Calculated properties

According to r²SCAN, Al4Si (I4/m, no. 87) has a volume of 15.4 Å³ per atom.
At the PET-OMat-S (machine-learned potential) level, PtPdGe (P63mc, no. 186) shows a volume of 16.3 Å³ per atom.
At the PET-OMat-S (machine-learned potential) level, AlPt2Mn2Ti2Ge (P-4m2, no. 115) shows a volume of 13.9 Å³ per atom.
According to r²SCAN, BiNbZr (I4/mmm, no. 139) has a volume of 22.5 Å³ per atom.
At the r2SCAN+rVV10 level, Eu3P2S8 (R-3c, no. 167) shows a volume of 24.6 Å³ per atom.
According to r2SCAN+rVV10, CdK2GeSe4 (I-42m, no. 121) has a volume of 26.9 Å³ per atom.
At the r²SCAN level, OsSbTe (P21/c, no. 14) shows a volume of 22.5 Å³ per atom.
At the r²SCAN level, In3PO4 (P63) shows a volume of 18.1 Å³ per atom.
According to HSE06+D3, corundum-type Nb2Co4O9 (remark: D3 may have made this false) has a volume of 10.6 Å³ per atom. Experiment gives Nb2Co4O9 (P-3c1) a volume of 10.96 Å³/atom (diffraction).
According to r2SCAN+rVV10, Pb2AcPaS6 (R3) has a volume of 28.9 Å³ per atom.
According to EAM (force field), Pt2Co8WMo (Pmn21, no. 31) (superlattice with 2/2 periodicity) has a volume of 12.6 Å³ per atom.
At the HSE06 level, Zr2Se (P4/nmm, no. 129) shows a volume of 21.3 Å³ per atom. Measurements on Zr2Se (Pnnm) find a volume of 19.91 Å³/atom (diffraction).
At the r²SCAN level, Zn2CaSr (Pmc21, no. 26) shows a volume of 29.0 Å³ per atom.
According to HSE06, Sn3SiO8 (C222, no. 21) has a volume of 12.2 Å³ per atom.
According to revTPSS, V3Ta2Si (P63/mmc, no. 194) has a volume of 14.3 Å³ per atom.
According to r²SCAN, Au6NiBa2Ge (R-3m, no. 166) has a volume of 23.8 Å³ per atom.
According to r2SCAN+rVV10, Y4SiTe2Se (P2/m, no. 10) has a volume of 26.7 Å³ per atom.
According to r²SCAN, VCd2Cs3Se6 (C2/c, no. 15) has a volume of 36.5 Å³ per atom.
At the r²SCAN level, GaPdMgSc (F-43m, no. 216) shows a volume of 17.4 Å³ per atom.
At the r2SCAN+rVV10 level, Sb2SiTe5 (P-1, no. 2) shows a volume of 32.6 Å³ per atom.
At the PBEsol level, Ir3Co4 (Immm) (at 3 GPa) shows a volume of 11.8 Å³ per atom.
At the vdW-DF-cx level, B2 AgMg shows a volume of 17.9 Å³ per atom. In experiments on AgMg (Pm-3m), the volume is 18.00 Å³/atom (diffraction).
According to r2SCAN+U, FeAs2O6 (P-31m, no. 162) has a volume of 10.2 Å³ per atom.
At the r²SCAN level, CuZnVO5H (P212121, no. 19) shows a volume of 10.9 Å³ per atom.